PbO (P63mc) was studied in r2SCAN+rVV10, where its mean Bader basin volume V_Bader of Pb equals 27.0 Å3 and its mean Bader basin volume V_Bader of O equals 14.8 Å3.

Within DFT-r2SCAN, hexagonal SnFe3 (ε_[1-100] = +0.5%, uniaxial) is found to have a min. optical phonon freq. at Γ (imag. as negative) of 101.0 cm⁻¹.

Ba on amorphous HfSiO4 was studied in DFT-r2SCAN (remark: a learned potential made the glass; this method failed a lab check: effective work function on HfO₂), where its gate electrode EWF equals 3.65 eV.

Within DFT-r2SCAN, Ca2Zn4GeSi3 (P-4m2) is found to have an absorptive part of the interband relative permittivity at 0.5 eV of 36, an absorptive part of the interband relative permittivity at 0.75 eV of 27, an absorptive part of the interband relative permittivity at 1 eV of 13, an absorptive part of the interband relative permittivity at 1.25 eV of 8.7, an absorptive part of the interband relative permittivity at 1.5 eV of 7.4 and an absorptive part of the interband relative permittivity at 2 eV of 18.

V4Mn5Ga intermetallic (P4/mmm) was studied in DFT-r2SCAN, where its V 3d projected DOS at the Fermi level (states/eV per V atom) equals 0.35, its Mn 3d projected DOS at the Fermi level (states/eV per Mn atom) equals 0.23, its Ga 4s projected DOS at the Fermi level (states/eV per Ga atom) equals 0.035 and its Ga 4p projected DOS at the Fermi level (states/eV per Ga atom) equals 0.21.

Within DFT-PBEsol, FeBe3 intermetallic (P4/mmm) (remark: not the ground state) is found to have a calculated E_gap of 0.00 eV.

Within DFT-PBEsol, Mn3P (manganese phosphide) (I-4) is found to have a calculated E_gap of 0.00 eV. As measured, it has a band gap of 0 eV (a metal, no gap).

Within DFT-PBEsol, SrO2 (strontium dioxide) (Pnma) is found to have an a-axis lattice constant of 8.201 Å, a unit cell dimension b of 4.873 Å, a lattice parameter c of 5.145 Å, a mass per unit volume of 3.864 g/cc and a mean NN distance of 1.824 Å. In experiments on SrO2 (tetragonal, I4/mmm), the density is 4.78 g/cm³ (298 K).